Simulation summary

r²SCAN+rVV10 gives CsYTe2O6 [P-3] a density of 3.94 g/cm³, an energy above competing phases of 141 meV/atom and a cohesive energy of 4.65 eV/atom. r2SCAN predicts that Re2Ta3C3 [I4/mmm] has a magnetic moment of 0.00 μB/atom. r2SCAN predicts that Hf2CP [R3m] has a formation energy of -0.63 eV/atom. LDA predicts that GaCa3 [Fm-3m] has a lowest optical phonon at the zone centre (negative if imaginary) of 84.20 cm⁻¹. PET-OMAD-S (machine-learned potential) predicts that In2ScYN4 [R-3m] (remark: without LO-TO splitting) has a highest zone-center phonon of 571 cm-1. r2SCAN predicts that PtP3 [Im-3] has a density of 7.08 g/cm³, an energy above competing phases of 154 meV/atom, a cohesive energy of 4.40 eV/atom and a states at Fermi level of 0.46 per eV per atom. G0W0 from r²SCAN predicts that BaK2Br4 [I-42d] has a calculated excess of the least direct gap over the band gap by G0W0, before the exciton of 0.03 eV. r2SCAN predicts that parakeldyshite (Na2ZrSi2O7) [P-1] has a volume of 12.4 Å³/atom. Experimentally, it has a volume of 12.61 Å³/atom (diffraction). PET-OMAD-S (machine-learned potential) gives YAg [Pm-3m] a bulk modulus of 68 GPa. In the lab, it shows a bulk modulus of 70.1 GPa (single crystal, from measured single-crystal elastic constants). r²SCAN+U gives NaV2F6 [P2/c] a density of 3.38 g/cm³, an energy above competing phases of 21 meV/atom and a states at Fermi level of 0.17 per eV per atom. HSE06 predicts that OH2Br2Cl2 [Cm] has a calculated band gap of 3.34 eV. PBEsol predicts that AlGaP2 [P-4m2] has a hole mass (harmonic mean over directions) of 0.274 m_e, a shear modulus (Hill average) of 49.21 GPa, a Young's modulus (Hill average) of 123.9 GPa, an elastic constant C11 of 160.7 GPa and an elastic constant C12 of 33.45 GPa. r2SCAN gives hexagonal InN (+3% (0001) biaxial strain) a volume of 16.1 Å³/atom. In experiments on unstrained InN (P63mc), the volume is 15.39 Å³/atom (diffraction). r²SCAN, averaged at 300 K gives Nowotny–Juza ZnLiP a mean hole mass of 0.38 mₑ. r²SCAN predicts that a solid solution of 47 mol% GaAs in InAs, Be-doped at a level of 10^16.6 cm⁻³, after growth at 850 °C with anion share 1 (remark: in holes, at the solubility limit) has a log10 of the doping limit per cm³ of 19.60. PBE+D3(BJ) predicts that MoWS3Se [P3m1] (remark: doubtful) has a mean electronic relative permittivity of 12.72 and a long-wavelength refractive index (mean over directions) of 3.566. HSEsol gives a freestanding sheet of Re2SSe3 a calculated band gap of 0.00 eV. derived from a calculation of effective masses (r²SCAN on HSE06's structure, without spin-orbit coupling) gives K2LuScS4 [R-3m] a ratio of the heavier carrier's mean mass to the lighter one's in r2SCAN of 1.19. r²SCAN+rVV10 predicts that CuLi5As2 [P-6m2] has a volume of 15.1 Å³/atom. r²SCAN+rVV10 gives AuCs [Fm-3m] a magnetic moment of 0.00 μB/atom. G0W0 from r²SCAN predicts that BaB2O4 [R3c] has a calculated excess of the least direct gap over the band gap by G0W0, before the exciton of 0.09 eV. r2SCAN gives Hf2TiB6 [P63/mmc] a density of 9.15 g/cm³, an energy above competing phases of 22 meV/atom, a cohesive energy of 7.12 eV/atom and a states at Fermi level of 0.10 per eV per atom. optB86b-vdW gives Ta3AsSe5 [Cm] a density of 8.60 g/cm³, an energy above competing phases of 124 meV/atom and a states at Fermi level of 0.94 per eV per atom. LDA gives ZrNb2Os [P42/mmc] a magnetic moment of 0.00 μB/atom.